LiAg2SbS4 (space group I-4); PBEsol; mean atomic volume 22.5 Å³/atom
ScTiN2 (space group #123); r²SCAN; mean atomic volume 10.3 Å³/atom
C4H10N2O4 (space group #19), under 2 GPa; HSE06+D3(BJ); mean atomic volume 7.4 Å³/atom; vs measured: C4H10N2O4 (P212121) at ambient pressure: volume 8.11 Å³/atom (diffraction)
BaCu2F6 (space group #12); r2SCAN+U; mean atomic volume 15.6 Å³/atom
MnRuAuAl (space group #216); mBEEF; mean atomic volume 14.3 Å³/atom
K4OBrCl (space group #63); r2SCAN+rVV10; mean atomic volume 29.4 Å³/atom
Mn2PaNbO8 (space group #1); r2SCAN+U; mean atomic volume 11.1 Å³/atom
MgSn2As2 (space group #166); r2SCAN+rVV10; mean atomic volume 23.7 Å³/atom
MgCO3·5H2O (space group P-1); r2SCAN+rVV10; mean atomic volume 7.9 Å³/atom
InGaSeS2 (space group Cmc21); r2SCAN+rVV10; mean atomic volume 23.3 Å³/atom
ZnTaVO6 (space group #1); HSE06; mean atomic volume 14.5 Å³/atom
Rb3CuI2 (space group #71), (001)-plane biaxial strain: +1%; LDA+U; mean atomic volume 43.3 Å³/atom
LiSrCu (space group #62); r²SCAN; mean atomic volume 25.0 Å³/atom
zinc-blende aluminum nitride; MS0; mean atomic volume 10.4 Å³/atom; vs measured: AlN (P63mc): volume 10.43 Å³/atom (diffraction)
Sc6P2OS3 (space group #12); r²SCAN; mean atomic volume 17.1 Å³/atom
Sn7GeO16 (space group #71); r²SCAN; mean atomic volume 11.7 Å³/atom